Calculated properties

[MACE-MPA-0+D3(BJ) (machine-learned potential)] ordered InSe₀.₅S₀.₅ (Cm), -1% [010] uniaxial strain: mean atomic volume = 24.8 Å3/atom
[rev-vdW-DF2] ordered In₀.₂₅Ga₀.₇₅S (R3m), under 8 GPa pressure: mean atomic volume = 19.8 Å3/atom
[r²SCAN+rVV10] Mg1 O5 Si1 Te1 (P2₁2₁2₁): mean atomic volume = 12.2 Å3/atom
[r2SCAN meta-GGA] Sc4Ir7Si6 (Im-3m): mean atomic volume = 15.2 Å3/atom
[r2SCAN meta-GGA] Mo1 Nb2 Ta3 (P2₁/m): mean atomic volume = 17.6 Å3/atom
[SevenNet-0 (machine-learned potential)] Cd1 Cr1 I6 Tl1 (P312): mean atomic volume = 41.4 Å3/atom
[r2SCAN meta-GGA] Al12 Ga3 Zn1 (P4/mmm): mean atomic volume = 16.0 Å3/atom
[r2SCAN meta-GGA] Te₀.₇₅Se₀.₂₅O₃ (R3̄c), disordered solid solution: mean atomic volume = 11.0 Å3/atom
[r2SCAN meta-GGA] OsRuFe2P8 (C2/m), -1% uniaxial strain along [001]: mean atomic volume = 13.6 Å3/atom
[optB88-vdW] cubic PbTiO₃ (Pm3̄m): mean atomic volume = 12.3 Å3/atom; vs measured: PbTiO3 (P4mm): volume = 12.63 Å³/atom (diffraction)
[r2SCAN meta-GGA] Cl2 F1 La2 N1 (Ibam): mean atomic volume = 20.4 Å3/atom
[PET-OMat-S+D3(BJ) (machine-learned potential)] Sb2O3 (P-421c): mean atomic volume = 15.3 Å3/atom; vs measured: Sb2O3 (Fd-3m): volume = 17.17 Å³/atom (diffraction)
[r2SCAN meta-GGA] ZnNbF6 (P-1): mean atomic volume = 13.7 Å3/atom
[r²SCAN+rVV10] Br6 Cs1 K2 Tl1 (R3): mean atomic volume = 39.5 Å3/atom
[r²SCAN+rVV10] Cu2InGaTe2Se2 (C2): mean atomic volume = 25.6 Å3/atom
[GGA-PBEsol] Fe1 Pt5 (P4/mmm): mean atomic volume = 14.5 Å3/atom